* Li$_4$(OH)$_3$Br (space group #11): r²SCAN electron Frohlich coupling 2.52, electron polaron binding 153 meV, electron polaron mass 0.91 m_e, hole Frohlich coupling 8.40, mean longitudinal polar phonon 59 meV
* Ra$_2$NF (space group #166): r²SCAN+rVV10 energy of formation -1.8 eV per atom
* trigonal MgI$_2$(01$\bar{1}$1) deposited on tetragonal MnF$_2$(100): r²SCAN+rVV10 work of separation 0.355 J/m², shortest distance across 1.97 Å, interface dipole -0.265 eV
* C10H10N4O2 (space group P-1): r²SCAN+rVV10 shifted to the HSE06 gap calculated onset above band gap 0.04 eV, onset of direct absorption at 10 per μm 3.27 eV, direct absorption at 589 nm 0.00 per μm, efficiency of an ideal solar cell 0.5 μm thick by direct absorption 2.6 %
* magnesium metasilicate post-perovskite, at T = 600 K: r²SCAN median free path (heat carriers) 3.4 nm, median speed (heat carriers) 5.0 km/s, median lifetime (heat carriers) 0.67 ps
* KPrPdO3 (space group C2/m): r²SCAN + spin-orbit coupling (remark: The undoped crystal's own electrons and holes change the coefficient by 10 μV/K or more up to 10¹⁸ per cm³ at 600 K and up to 10²⁰ at 900 K, and the second set's often at heavier doping and lower temperature too. Those values, of which some even have their sign reversed, hang on the gap, and on giving electrons and holes the same relaxation time. r2SCAN usually makes a gap too narrow. In the DFT code and without spin-orbit coupling, HSE06 gives these bands a gap of 2.33 eV) undoped conductivity over relaxation time (best conducting, 600 K) 0.038 ×10¹⁸ per Ω m s, undoped conductivity over relaxation time (best conducting, 900 K) 0.83 ×10¹⁸ per Ω m s, undoped conductivity over relaxation time (second, 600 K) 0.00055 ×10¹⁸ per Ω m s, undoped conductivity over relaxation time (second, 900 K) 0.0096 ×10¹⁸ per Ω m s, undoped conductivity over relaxation time (third, 600 K) 0.00023 ×10¹⁸ per Ω m s, undoped conductivity over relaxation time (third, 900 K) 0.0041 ×10¹⁸ per Ω m s
* CsP7 (space group Pbcm): r²SCAN+rVV10 mean Bader basin volume (Cs) 37.7 Å³, mean Bader basin volume (P) 24.4 Å³
* CuCmOS (space group #129): r²SCAN net moment 0.00 μB per formula unit
* cesium potassium gold arsenide Cs$_3$K$_2$AuAs$_2$ (space group #166): r²SCAN+rVV10 energy above hull 0.0 meV/atom, cohesive energy 2.34 eV/atom, density 4.84 g/cm³, formation energy with spin-orbit coupling -0.572 eV/atom
* ordered Al$_{0.5}$In$_{0.5}$SiTe$_3$ (space group #149): HSE06+D3 volume 30 Å³ per atom
* CaMg(AsO$_4$)F (space group #15), conduction electrons: HSE06 + spin-orbit coupling Seebeck coefficient at 300 K (doping 1e+18 per cm³) -397 μV/K, Seebeck coefficient at 300 K (doping 1e+19 per cm³) -207 μV/K, Seebeck coefficient at 300 K (doping 1e+20 per cm³) -66 μV/K
* copper manganese bromide CuMnBr$_3$ (space group #11): r²SCAN+U+rVV10 energy above hull 34 meV/atom, density 4.84 g/cm³
* TbPS (space group #62): r²SCAN (remark: without LO-TO splitting) top optical phonon 422 cm⁻¹
* Ge4Se9 (space group Pca21), F on Se's site, site 4a at 0.15 0.34 0.48: HSE zero phonon line (hole capture at charge -1) 1.19 eV, relaxation energy (hole capture at charge -1) 0.52 eV, mean phonon energy (hole capture at charge -1) 22 meV, lower bound on the Huang Rhys factor (hole capture at charge -1) 23.0, classical barrier to nonradiative capture (hole capture at charge -1) 0.22 eV, emission peak if radiative (hole capture at charge -1) 0.67 eV
* C$_{18}$H$_{18}$Br$_2$N$_2$ (space group #14), C vacancy, 4e site (0.19, 0.09, 0.39): r²SCAN+rVV10 with HSE06 band edges zero phonon line (hole capture at charge -1) 2.99 eV, relaxation energy (hole capture at charge -1) 1.78 eV, emission peak if radiative (hole capture at charge -1) 1.21 eV, emission width at 300 K (hole capture at charge -1) 0.73 eV
* NH$_4$Al(CO$_3$)(OH)$_2$ (ammonium aluminium carbonate hydroxide) (space group #62): r²SCAN+rVV10 calculated least direct gap 5.98 eV
* SrPt2Ga4 (space group Pnma): r²SCAN mean Bader charge (Sr) 1.33 e, mean Bader charge (Pt) -1.40 e, mean Bader charge (Ga) 0.37 e
* ordered AgIn$_{0.5}$Al$_{0.5}$Se$_2$ (space group #82), holes: HSE06 + spin-orbit coupling Seebeck coefficient at 300 K (doping 1e+18 per cm³) 510 μV/K, Seebeck coefficient at 300 K (doping 1e+19 per cm³) 318 μV/K, Seebeck coefficient at 300 K (doping 1e+20 per cm³) 162 μV/K, Seebeck coefficient at 300 K (doping 1e+21 per cm³) 73 μV/K
* V$_2$CSe (space group #194): r²SCAN permittivity at 633 nm (ε1) -0.93, permittivity at 633 nm (ε2) 12
* barium copper tin germanide BaCuSnGe$_2$ (space group #107): SevenNet-0 (machine-learned potential) volume 24 Å³ per atom
* C$_{18}$H$_{10}$Cl$_2$O$_2$S$_2$ (space group #2), P = 1.5 GPa: r²SCAN+D3(BJ) volume 10 Å³ per atom [observed: C18H10Cl2O2S2 (P-1) at ambient pressure: volume = 11.20 Å³/atom (130 K, diffraction)]
* rhombohedral Sr$_3$P$_2$O$_8$(0001) deposited on hexagonal ZnO(10$\bar{1}$0): r²SCAN+rVV10 work of separation 0.97 J/m², shortest distance across 2.06 Å, interface dipole -2.06 eV
* ordered Sc$_{0.75}$Ga$_{0.25}$N (space group #47): PBEsol0 calculated smallest direct gap 2.156 eV
* fcc Rh(111) deposited on hexagonal AlN(10$\bar{1}$0), fit 2: r²SCAN+rVV10 shortest distance across 2.13 Å, interface dipole 0.684 eV